Computed values

When C₅H₄O₃N₂ (space group Cmc2₁) is calculated with r²SCAN + SOC, the VB spin splitting is 0.00 meV and the SOC-induced conduction-band spin splitting is 0.00 meV.
When SrCu₅Al₇ (space group Imm2) is calculated with DFT-r2SCAN, the C_abs/V of a small sphere in water (400–700 nm) is 10 μm²/μm³ and the C_abs/V of a small sphere in water (700–1350 nm) is 4.0 μm²/μm³.
When Li substituting for Ag (next to 10 Ag and 2 Al) in Ag2Al (space group P2/m) (1 in 16) is calculated with DFT-r2SCAN, the energy of substitution is -0.61 eV.
When Rb₂Ni(H₂P₂O₇)₂·2H₂O (space group P1̄) is calculated with r²SCAN+U, the G is 13.0 GPa, the Young's modulus E is 33.1 GPa, the Poisson ratio is 0.27, the density is 2.81 g/cc, the hydrostatic bulk modulus is 23.0 GPa and the universal elastic anisotropy index is 2.6.
When Mg2SnGeP4 (space group I-4) is calculated with DFT-r2SCAN, the r2SCAN-BTE κl ∥ a at 300 K is 17.55 W m-1 K-1, the lattice contribution to the thermal conductivity along b at 300 K (Boltzmann transport, r2SCAN meta-GGA) is 17.55 W m-1 K-1, the c-axis lattice thermal conductivity at 300 K from the Boltzmann transport equation with r2SCAN is 19.20 W m-1 K-1, the Λ at κ_cum/κL = 0.5 (r2SCAN phonon BTE, 300 K) is 210.3 nm, the direction-averaged phonon thermal conductivity of the isotopically pure crystal at 300 K from the Boltzmann transport equation with r2SCAN is 19.13 W m-1 K-1 and the Γ_4ph/Γ_total of heat-carrying phonons at 300 K (r2SCAN, BTE) is 6.4 %.
We ran DFT-r2SCAN on Mg₈IrCu₂ (space group C2/m) and found that its real part of the dielectric constant at a wavelength of 633 nm is -11 and its imaginary part of the dielectric function at 633 nm is 16.
When Bi2W3O10(TeO3)2 (space group C2/c) (at 600 K) is calculated with DFT-r2SCAN, the lattice thermal conductivity κL is 1.0 W m-1 K-1, the lattice contribution to thermal conductivity in the isotopically pure limit is 1.0 W m-1 K-1, the phonon thermal conductivity κph in grains of size 100 nm is 1.0 W m-1 K-1, the lattice thermal diffusivity αL is 0.38 mm²/s, the heat capacity at constant volume (Cv) is 2.74 MJ/(m³ K) and the Cv-weighted anharmonic phonon linewidth as % of frequency is 6.8.
We ran MACE-MPA-0 (machine-learned potential) on ScRuZn₅ (space group P4/mmm) (+2.4% (001) biaxial strain) (remark: doubtful: it relaxed to a cell whose proportions differ from the given one's by over 8%) and found that its E_strained − E_unstrained is 3.700 meV/atom and its average of the two in-plane principal stresses (tension taken as positive) is 1.475 GPa.
When CdZn₄Se₄Te (space group Imm2) (at a pressure of 2 GPa) is calculated with Stillinger-Weber (force field), the lowest zone-centre optic mode frequency (negative when imaginary) is 49.49 cm^-1.
We ran r²SCAN+rVV10 on Ag₂GaAsSe₄ (space group I4̄) and found that its computed band-gap energy is 1.03 eV.
When W₃MoSe₇Te (space group Pm) is calculated with GFN1-xTB (tight binding) (remark: doubtful: it relaxed to a cell whose proportions differ from the given one's by over 8%), the computed largest spacing between adjacent energy levels near the Fermi level is 0.943 eV and the computed HOMO-LUMO gap is 0.943 eV.
When K₂Pd(SO₄)₂ (space group P1̄) is calculated with DFT-r2SCAN, the mh* (2° from a) is 3.1 m0.
When ZnCdS2 (space group I-42d) is calculated with DFT-r2SCAN, the lowest zone-centre optic mode frequency (negative when imaginary) is 65.22 cm^-1, the orientationally averaged electronic relative permittivity εr,∞ is 5.498 and the orientationally averaged refractive index in the long-wavelength limit is 2.345.
We ran r²SCAN+rVV10 on Pb3MgBr8 (space group R-3m) and found that its exfoliation energy per unit area is 10.3 meV/Å², its energy cost per atom of exfoliating a layer is 55 meV/atom and its exfoliation energy from a more stable stacking is 10.9 meV/Å².
When BeZn3TeS3 (space group Ima2) is calculated with r²SCAN0 (remark: doubtful: it includes the strain energy of another functional's geometry), the relative energy E_rel (reference: R3m ordering) is 8.834 meV/atom.
We ran DFT-HSE06 on germanium replacing silicon at the interface between NiSi(212) and Si(001) (2D concentration of 1.69×10¹⁴ atoms per cm²) (remark: the contact is strongly strained; an idealized interface; the same calculation in r2SCAN failed its lab check) and found that its ΔE_seg (bulk Si → interface) is -0.05 eV, its interfacial segregation energy relative to bulk NiSi is -0.39 eV and its dopant energy difference (NiSi interior minus Si interior) is 0.34 eV.
When Ta₃Cr₃N (space group Fd3̄m) is calculated with DFT-r2SCAN, the C11 is 462 GPa, the C12 is 154 GPa and the C44 is 133 GPa.
We ran DFT-r2SCAN on SrMn₂As₂ (space group I4/mmm) and found that its largest atom-resolved magnetic moment is 3.88 μ_B, its μ0M is 0.00 T and its energy of the lowest non-ferromagnetic order relative to the ferromagnetic state is -445 meV per magnetic atom. Experimentally, SrMn2As2 (trigonal CaAl2Si2-type, P-3m1) has an ordered moment of 3.6 μB (for Mn, neutron diffraction).
We ran DFT-r2SCAN on Cs2AuCdI (space group P4/nmm) (at 8 GPa) and found that its lowest zone-centre optic mode frequency (negative when imaginary) is 21.00 cm^-1.
When Eu₂RhIrSn₄ (space group Amm2) is calculated with DFT-r2SCAN, the Bader partial charge averaged over Eu sites is 1.30 e, the Bader partial charge averaged over Rh sites is -1.11 e, the Bader partial charge averaged over Ir sites is -1.48 e and the Bader partial charge averaged over Sn sites is 0.00 e.
When NiPdV2O8 (space group P-3m1) (at 600 K) is calculated with r²SCAN+U, the cubic anharmonicity of the forces at classical thermal amplitudes as a percentage of the harmonic term is 22, the 4ph percentage of the scattering rate of heat-carrying modes is 11 and the coherence contribution to lattice thermal conductivity in percent is 11.
When FeNi₂ (space group Immm) is calculated with r²SCAN + SOC, the nickel orbital moment m_orb for S ∥ c is 0.048 μ_B and the μ_orb of Ni (spins ∥ a) is 0.036 μ_B.
When TaN2F4 (space group P-1) (+3% uniaxial strain along [001], other dimensions held) is calculated with MVS, the density of states N(E) averaged over approximately EF ± 0.2 eV is 0.689 states/eV per atom.
When Mg2Pt2In (space group Immm) is calculated with DFT-r2SCAN, the absolute value of the nuclear quadrupole coupling constant of indium is 556 MHz and the highest-frequency In NQR line is 90.3 MHz.